r²SCAN+rVV10 gives Al<sub>4</sub>O<sub>7</sub>Sn in No. 31 a ρ<sub>calc</sub> of 3.53 g/cc, a signed distance to the hull of all other phases (positive above) of 142 meV atom⁻¹ and an atomisation energy per atom of 6.11 eV/atom.

DFT-r2SCAN gives ilmenite-type sodium niobate in No. 148 a ρ<sub>calc</sub> of 4.25 g/cc, a signed distance to the hull of all other phases (positive above) of -49 meV atom⁻¹ and an atomisation energy per atom of 5.95 eV/atom. In the lab, NaNbO3 (lueshite, Pbcm) shows a density of 4.575 g/cm³ (X-ray density).

r²SCAN+rVV10 predicts that Li<sub>2</sub>S<sub>4</sub>SiZn in No. 7 has a ρ<sub>calc</sub> of 2.55 g/cc, a signed distance to the hull of all other phases (positive above) of -25 meV atom⁻¹ and an atomisation energy per atom of 3.93 eV/atom.

r²SCAN+rVV10 gives amorphous In80Hf20 oxide (remark: a learned potential made the glass) a density d of 7.37 g/cc.

DFT-r2SCAN predicts that As<sub>3</sub>GaIn<sub>3</sub>N in No. 38 has a ρ<sub>calc</sub> of 5.747 g/cc, an average nearest-neighbour interatomic distance of 2.395 angstrom, a unit-cell parameter a of 4.011 angstrom, a unit-cell edge length b of 8.206 angstrom, a unit-cell parameter c of 11.46 angstrom and a N-site bond length averaged over the 4 nearest neighbours of 2.256 angstrom.

r²SCAN+rVV10 predicts that amorphous Sb<sub>8</sub>Te<sub>82</sub>Se<sub>10</sub> (remark: a learned potential made the glass) has a density d of 5.71 g/cc.

DFT-r2SCAN gives BN<sub>2</sub>Zr<sub>4</sub> in No. 166 a ρ<sub>calc</sub> of 6.63 g/cc, a signed distance to the hull of all other phases (positive above) of 49 meV atom⁻¹, an atomisation energy per atom of 6.84 eV/atom and an electronic density of states at the Fermi level N(E<sub>F</sub>) of 0.55 per eV per atom.

DFT-r2SCAN predicts that monoclinic hafnium oxide in No. 14 has a ρ<sub>calc</sub> of 10.24 g/cc, an average nearest-neighbour interatomic distance of 2.066 angstrom, a unit-cell parameter a of 5.093 angstrom, a unit-cell edge length b of 5.159 angstrom, a unit-cell parameter c of 5.270 angstrom and a conventional unit cell angle β of 99.49 °. Experiment gives it a density of 10.3 g/cm³ (monoclinic, powder) and a = 5.117, b = 5.175, c = 5.291 Å (on the paper's own axes).

DFT-r2SCAN predicts that C<sub>7</sub>Cd<sub>3</sub>V<sub>14</sub> in No. 160 has a ρ<sub>calc</sub> of 6.58 g/cc, a signed distance to the hull of all other phases (positive above) of 34 meV atom⁻¹, an atomisation energy per atom of 5.55 eV/atom and an electronic density of states at the Fermi level N(E<sub>F</sub>) of 0.48 per eV per atom.

DFT-r2SCAN predicts that Sc2TaC2N in P-3m1 has a ρ<sub>calc</sub> of 7.37 g/cc, a signed distance to the hull of all other phases (positive above) of 13 meV atom⁻¹, an atomisation energy per atom of 7.27 eV/atom and an electronic density of states at the Fermi level N(E<sub>F</sub>) of 0.11 per eV per atom.

r²SCAN+rVV10 predicts that amorphous Ge<sub>12</sub>Sn<sub>11</sub>Te<sub>39</sub>Se<sub>38</sub> (remark: a learned potential made the glass) has a density d of 5.12 g/cc.

DFT-r2SCAN gives CrV<sub>7</sub> in No. 139 (remark: elastically unstable) a ρ<sub>calc</sub> of 6.52 g/cc.

r²SCAN+U gives YMnW2O8 in Pc a ρ<sub>calc</sub> of 7.30 g/cc and a signed distance to the hull of all other phases (positive above) of 29 meV atom⁻¹.

r²SCAN+rVV10 predicts that F<sub>6</sub>NOSb in No. 1 has a ρ<sub>calc</sub> of 3.74 g/cc, a signed distance to the hull of all other phases (positive above) of -60 meV atom⁻¹ and an atomisation energy per atom of 3.67 eV/atom.

r²SCAN+rVV10 predicts that MoS<sub>8</sub>Ta<sub>3</sub> in No. 8 has a ρ<sub>calc</sub> of 6.47 g/cc, a signed distance to the hull of all other phases (positive above) of 7 meV atom⁻¹, an atomisation energy per atom of 5.79 eV/atom and an electronic density of states at the Fermi level N(E<sub>F</sub>) of 0.23 per eV per atom.

DFT-PBEsol predicts that tetragonal YInOSe$_2$ in #129 has a ρ<sub>calc</sub> of 6.048 g/cc, an average nearest-neighbour interatomic distance of 2.454 angstrom, a unit-cell parameter a of 3.934 angstrom, a unit-cell parameter c of 13.40 angstrom and an Y-site bond length averaged over the 4 nearest neighbours of 2.248 angstrom.

r²SCAN+rVV10 gives AlCdCuTe<sub>3</sub> in No. 8 a ρ<sub>calc</sub> of 5.52 g/cc, a signed distance to the hull of all other phases (positive above) of 16 meV atom⁻¹ and an atomisation energy per atom of 3.21 eV/atom.

DFT-r2SCAN gives Pr3IrO7 in Cmcm a ρ<sub>calc</sub> of 7.70 g/cc.

r²SCAN+rVV10 predicts that CsSn7Se8S6 in R-3 has a ρ<sub>calc</sub> of 4.12 g/cc, a signed distance to the hull of all other phases (positive above) of 25 meV atom⁻¹, an atomisation energy per atom of 3.50 eV/atom and an electronic density of states at the Fermi level N(E<sub>F</sub>) of 0.24 per eV per atom.

r²SCAN+rVV10 gives LaSnGe in Cmcm a ρ<sub>calc</sub> of 6.75 g/cc, a signed distance to the hull of all other phases (positive above) of 26 meV atom⁻¹, an atomisation energy per atom of 4.66 eV/atom and an electronic density of states at the Fermi level N(E<sub>F</sub>) of 0.46 per eV per atom.

r²SCAN+rVV10 gives AlBa<sub>2</sub>NdO<sub>5</sub> in No. 4 a ρ<sub>calc</sub> of 5.89 g/cc and a signed distance to the hull of all other phases (positive above) of 13 meV atom⁻¹.

r²SCAN+U gives chalcocyanite (copper sulfate) a ρ<sub>calc</sub> of 3.90 g/cc and a signed distance to the hull of all other phases (positive above) of -65 meV atom⁻¹. Measurements on CuSO4 (Pnma) find a density of 3.902 g/cm³ (chalcocyanite, synthetic, from X-ray cell).

DFT-r2SCAN predicts that La3CoZn in P21/m has a ρ<sub>calc</sub> of 6.45 g/cc, a signed distance to the hull of all other phases (positive above) of 82 meV atom⁻¹, an atomisation energy per atom of 3.69 eV/atom and an electronic density of states at the Fermi level N(E<sub>F</sub>) of 0.77 per eV per atom.

r²SCAN+rVV10 gives Be<sub>2</sub>F<sub>5</sub>NO in No. 19 a ρ<sub>calc</sub> of 2.10 g/cc, a signed distance to the hull of all other phases (positive above) of 2 meV atom⁻¹ and an atomisation energy per atom of 4.72 eV/atom.

DFT-r2SCAN predicts that platinum(II) oxide (PtO) in No. 131 has a ρ<sub>calc</sub> of 13.61 g/cc, an atomisation energy per atom of 4.66 eV/atom and an electronic density of states at the Fermi level N(E<sub>F</sub>) of 0.123 per eV per atom. When it is measured, the density is 14.1 g/cm³ (tetragonal, 298 K).

DFT-r2SCAN predicts that amorphous Co79Y21 (remark: a learned potential made the glass) has a volumetric mass density of 7.330 g/cc and a ΔE<sub>f</sub> of 0.018 eV/atom.

r²SCAN+rVV10 gives AsTe<sub>5</sub> in No. 65 a ρ<sub>calc</sub> of 6.55 g/cc.

DFT-r2SCAN gives La6ScMg in P4/mmm a ρ<sub>calc</sub> of 5.42 g/cc.

DFT-HSE06 predicts that Bi<sub>3</sub>Cl<sub>4</sub>NdO<sub>4</sub> in No. 25 has a ρ<sub>calc</sub> of 6.90 g/cc and a signed distance to the hull of all other phases (positive above) of -9 meV atom⁻¹.

DFT-r2SCAN gives CaNd<sub>3</sub>Te<sub>4</sub> in No. 166 a ρ<sub>calc</sub> of 6.29 g/cc, a signed distance to the hull of all other phases (positive above) of 21 meV atom⁻¹ and an electronic density of states at the Fermi level N(E<sub>F</sub>) of 0.43 per eV per atom.

DFT-r2SCAN gives Ir<sub>7</sub>MoN<sub>16</sub> in No. 1 a ρ<sub>calc</sub> of 12.45 g/cc, a signed distance to the hull of all other phases (positive above) of 368 meV atom⁻¹ and an atomisation energy per atom of 5.21 eV/atom.

DFT-r2SCAN gives HgMg<sub>4</sub>S<sub>5</sub> in No. 36 a ρ<sub>calc</sub> of 3.26 g/cc, a signed distance to the hull of all other phases (positive above) of 28 meV atom⁻¹ and an atomisation energy per atom of 3.57 eV/atom.